Computed values

formula & symmetry & case & theory & remark & result & measured \\
\hline
Sr$_{5}$(O$_{2}$)(PO$_{4}$)$_{3}$ & P6$_{3}$/m & - & r2SCAN & - & V$_{zz}$ at the P nucleus 0.33 ×10²¹ V/m²; η$_{Q}$(P) 0.31 & - \\
Ti$_{2}$Ru$_{3}$Bi$_{2}$ & R3m & - & PBEsol & doubtful: the gap is so narrow that the bands may be inverted & average electron effective mass 0.73 m_0 & - \\
CoNiAs & P-62m & neutral H interstitial, 27-atom cell & HSE06 & - & density of states N(E) averaged over approximately E$_{F}$ ± 0.4 eV 0.267 states/eV per atom & - \\
monoclinic zirconium(IV) oxide & - & (La$_\text{Zr}$–Ca$_\text{Zr}$) defect complex & PBE0 & the host may rearrange around Ca_Zr–La_Zr(-1); the host may rearrange around Ca_Zr(0) & association energy (positive = bound) for Ca$_\text{Zr}^{0}$ + La$_\text{Zr}^{-}$ ⇌ (Ca$_\text{Zr}$–La$_\text{Zr}$)$^{-}$ 0.73 eV & - \\
Ba$_{2}$YInSe$_{5}$ & Cmc2$_{1}$ & - & r²SCANh & - & magnetization M 0.00 Bohr magnetons per atom & - \\
RuCuIn & P4/nmm & - & PBEsol & - & bulk modulus 161 GPa & - \\
half-Heusler MnCoSb & F$\bar{4}$3m & - & r2SCAN & - & DOS(E$_{F}$) 0.68 per eV per atom & - \\
Na$_{3}$VB$_{6}$O$_{13}$ & P2$_{1}$2$_{1}$2$_{1}$ & - & r²SCAN0 & - & average volume per atom 10.4 Å3/atom & volume = 10.77 Å³/atom (273 K, diffraction) \\
Ho$_{5}$Sb$_{4}$Se & I4/m & - & r²SCAN+rVV10 & - & average volume per atom 27.7 Å3/atom & - \\
CaFe2O4-type SrIn$_{2}$O$_{4}$(001) on rhombohedral AgInO$_{2}$(01$\bar{1}$2) & - & - & r²SCAN+rVV10 with HSE06 band edges & - & valence-band edge of the film above that of the substrate -0.75 eV; conduction-band edge of the film above that of the substrate 1.12 eV & - \\
Y$_{3}$Au$_{3}$Bi$_{4}$ & I$\bar{4}$3d & Va$_\text{Y}$, in the growth that favours it most & r²SCAN+rVV10 with HSE06 band edges & further charges may be stable & defect formation enthalpy with the Fermi energy at midgap 1.62 eV & - \\
La$_{4}$Rh$_{2}$Pd$_{5}$ & P2/m & - & r2SCAN & - & elastic modulus c$_{11}$ 153 GPa; elastic modulus c$_{12}$ 65.9 GPa; elastic modulus c$_{13}$ 81.4 GPa; elastic modulus c$_{22}$ 138 GPa; elastic modulus c$_{23}$ 71.9 GPa; elastic modulus c$_{33}$ 140 GPa & - \\